At the DFT-r2SCAN level, orthorhombic Ti3NiO [Cmcm] shows a product of resistivity and electron mean free path along the least favourable axis of 16.9 ×10⁻¹⁶ Ω m². At the DFT-r2SCAN level, monoclinic Hf3Zr4P8 [C2/m] shows a calculated fundamental gap including spin–orbit effects of 0.00 eV. At the DFT-r2SCAN level, orthorhombic BaCe2MnN4 [Cmcm] shows an E_hull of 20 meV per atom, a cohesive energy (E_coh) of 5.34 eV/atom and a theoretical density of 6.68 g/cc. According to GFN1-xTB (tight binding), 4H hexagonal elemental silver (remark: without LO-TO splitting) has a highest Γ-point phonon frequency of 165 cm-1. According to r²SCAN+U, Pu2Br3F2 [C2/m] has a mean atomic volume of 26 Å³/atom. At the DFT-r2SCAN level, tetragonal ScCoC2 [P4/nmm] (remark: metallic, and in good metals electrons carry most of the heat) shows a Wiedemann–Franz electronic thermal conductivity at 300 K of 64 W m-1 K-1, a B/G of 1.88, a longitudinal wave velocity of 8.33 km s⁻¹, a S-wave velocity VS of 4.65 km s⁻¹, a Debye sound velocity vD of 5.17 km s⁻¹, a Debye characteristic temperature of 715 K and a κL,min of 2.1 W m-1 K-1. At the DFT-r2SCAN level, trigonal ordered Ge0.125Si0.875O2 [P3_121] (remark: signs depend on the cell's orientation) shows a lattice contribution to the linear electro-optic coefficient r11 of -0.06 pm/V and a lattice contribution to the linear electro-optic coefficient r41 of -0.11 pm/V. According to DFT-r2SCAN, MgBeS2 [Pca21] has an optical dielectric constant calculated with r2SCAN of 4.36. According to DFT-PBEsol, tetragonal ordered Mg0.5Cd0.5GeP2 [I-4] has a softest optical mode frequency at q = 0 (negative if unstable) of 74.31 cm-1, a one-third of the trace of the high-frequency dielectric tensor of 11.12 and a directionally averaged long-wavelength refractive index of 3.335. According to DFT-r2SCAN, monoclinic In8Ga2Bi [C2/m] has a plasma frequency of 6.57 eV, an rms Fermi velocity ⟨v_F²⟩^(1/2) of 9.94 ×10⁵ m/s, a product of electrical resistivity ρ and carrier mean free path λ of 12.1 ×10⁻¹⁶ Ω m², a minimum plasma frequency of 6.39 eV, an ωp,max of 6.82 eV and a product of resistivity and electron mean free path along the most favourable axis of 11.3 ×10⁻¹⁶ Ω m². According to r²SCAN+rVV10, a-Al20.6Si12.5Ge3.7O63.2 (remark: a learned potential made the glass) has a density (d) of 2.925 g/cc, an elastic modulus (E) of 102.757 GPa, a ⟨CN_cation⟩ of 4.312, a bond length (mean) of 1.744 Å and a formation energy relative to the pure elements of -2.922 eV/atom. At the DFT-r2SCAN level, monoclinic Ti8C2N3(221) [C2/m] (outermost layer Ti8C2N3, subsurface Ti8C2N3) shows a Δz of surface C (positive away from the slab center) of 0.11 Å and a Δz of surface N (positive away from the slab center) of 0.07 Å. According to DFT-r2SCAN, orthorhombic BaMnO2Se [Cmcm] (at 600 K) has a size of cubic forces relative to harmonic forces in per cent for classical thermal motion of 24, a percentage share of four-phonon interactions in the scattering of heat-conducting phonons of 16 and a coherence contribution to lattice thermal conductivity in percent of 8. According to r²SCAN+rVV10, orthorhombic Ba3GeS5 [Pnma] has a 11 component of the elastic stiffness tensor in Voigt notation of 70.7 GPa, a 12 component of the elastic stiffness tensor in Voigt notation of 27.8 GPa, a 13 component of the elastic stiffness tensor in Voigt notation of 23.8 GPa, a 22 component of the elastic stiffness tensor in Voigt notation of 97.9 GPa, a 23 component of the elastic stiffness tensor in Voigt notation of 33.2 GPa and a 33 component of the elastic stiffness tensor in Voigt notation of 68.0 GPa. At the rVV10 level, rhombohedral Sb2Te3 [R-3m] (-0.8% uniaxial strain along [1-100]) shows a softest optical mode frequency at q = 0 (negative if unstable) of 45.52 cm-1. According to DFT-r2SCAN, RbNaCd3O4 [Cm] has a Na quadrupolar coupling constant CQ (absolute value) of 4.41 MHz and a highest Na NQR frequency of 2.27 MHz. According to DFT-PBEsol, monoclinic LuSeO3F(010) [P2_1/m] (3.4 Å film) has a conduction band minimum below the vacuum level of 2.6 eV. According to DFT-r2SCAN, 6H-Ba3InRu2O9 has a Curie–Weiss θ of 479 K. According to r²SCAN+rVV10, NiBi3 [Pnma] has a plasma frequency of 3.32 eV, an rms Fermi velocity ⟨v_F²⟩^(1/2) of 4.98 ×10⁵ m/s, a product of electrical resistivity ρ and carrier mean free path λ of 23.8 ×10⁻¹⁶ Ω m², a minimum plasma frequency of 2.38 eV, an ωp,max of 4.24 eV and a product of resistivity and electron mean free path along the most favourable axis of 16.1 ×10⁻¹⁶ Ω m². At the r²SCAN+rVV10 level, a-Al12.8Sn12In7.5Ga5.3O62.4 (remark: a learned potential made the glass) shows a mass per unit volume of 5.42 g/cc. Experiment gives SrSn4 (Cmcm) a Debye temperature of 170 K (roughly, from the low-temperature heat capacity, on a single crystal). At the DFT-r2SCAN level, orthorhombic SrSn4 [Cmcm] shows a maximum phonon frequency of 154 cm-1, an average phonon frequency of 83 cm-1, a first-moment Debye temperature of 159 K, a largest phonon DOS gap of 13 cm-1, a zero-point vibrational energy of 15.4 meV per atom and a specific isochoric heat capacity cv at T = 298 K of 0.218 J g⁻¹ K⁻¹. At the DFT-r2SCAN level, orthorhombic Pt5Ga3 [Pbam] (-3% uniaxial strain along [001]) shows an a of 5.600 Å, a lattice parameter b of 11.09 Å, a c-axis lattice parameter of 3.827 Å, a theoretical density of 16.55 g/cc, a mean NN distance of 2.575 Å and a shortest Ga–neighbor distance in the first coordination shell of 2.551 Å. According to DFT-HSE06, hexagonal LaCuO2(10-11) [P6_3/mmc] (outermost layer a half layer of La, subsurface O, from the bulk band edges) has a conduction band minimum below the vacuum level of 0.2 eV. According to DFT-PBEsol, tetragonal AgZr2Au3 [P4/mmm] has a near-Fermi-level density of states (DOS, window half-width ≈ 0.2 eV) of 0.869 states/eV per atom, a direction-averaged ωp of 5.138 eV, an ab-plane unscreened plasma frequency of 5.396 eV, a directionally averaged resistivity–mean free path product of 9.423 10⁻¹⁶ Ω m², a ρ0λ within the basal plane of 8.208 10⁻¹⁶ Ω m² and a ρ0λ along c of 13.38 10⁻¹⁶ Ω m². According to DFT-r2SCAN, orthorhombic ZrPd2Pt [Cmcm] has a wavelength of the dip in R(λ) of 720 nm and a reflectance R(λ_dip) of 50 %. At the DFT-HSE06 level, orthorhombic HfTaSi [Ima2] shows a softest optical mode frequency at q = 0 (negative if unstable) of 112.5 cm-1. At the r²SCAN+rVV10 level, orthorhombic RbAgTe [Pmma] shows a formation energy from the elements of -0.7 eV/atom. At the r²SCAN with HSE06 band edges level, Mg on Co's site in MgCoBO4 [Pnma] (in the growth that favours it most) (remark: further charges may be stable) shows an energy of formation for net charge -1 with the electron chemical potential at the VBM of 2.84 eV. According to DFT-r2SCAN, tetragonal V2CoRh [P4/mmm] has an ε″ (interband, 3 eV) of 26 and an ε″ (interband, 5 eV) of 8.9. At the r²SCAN+rVV10 shifted to the HSE06 gap level, triclinic C13H32Br2N2O2 [P1] shows a n(0) of 1.61, a high-frequency relative permittivity of 2.59, a refractive index at 589 nm of 1.63, a zero-frequency electronic birefringence Δn(0) of 0.016, a birefringence Δn at 589 nm of 0.017 and an Abbe no. of 53. At the r²SCAN + spin-orbit coupling level, trigonal cuprous phosphate [P-3m1] (remark: The undoped crystal's own electrons and holes change the coefficient by 10 μV/K or more up to 10¹⁹ per cm³ at 600 K and up to 10²⁰ at 900 K, and the second set's often at heavier doping and lower temperature too. Those values, of which some even have their sign reversed, hang on the gap, and on giving electrons and holes the same relaxation time. r2SCAN usually makes a gap too narrow. HSE06 gives these bands a gap of 1.96 eV) shows a σa/τ (undoped, 600 K) of 0.028 ×10¹⁸ per Ω m s, a σa/τ (undoped, 900 K) of 0.48 ×10¹⁸ per Ω m s, a σcc/τ at zero doping and T = 600 K of 0.0014 ×10¹⁸ per Ω m s and a σcc/τ at zero doping and T = 900 K of 0.018 ×10¹⁸ per Ω m s. According to r²SCAN+rVV10, trigonal Cs2AgLaI6 [P-3m1] has a main component Vzz of the EFG tensor at La of -2.12 ×10²¹ V/m², a La quadrupolar asymmetry parameter ηQ of 0.00, a La quadrupolar coupling constant CQ (absolute value) of 10.5 MHz, a highest La NQR frequency of 2.26 MHz, a main component Vzz of the EFG tensor at I of 9.55 ×10²¹ V/m² and an I quadrupolar asymmetry parameter ηQ of 0.87.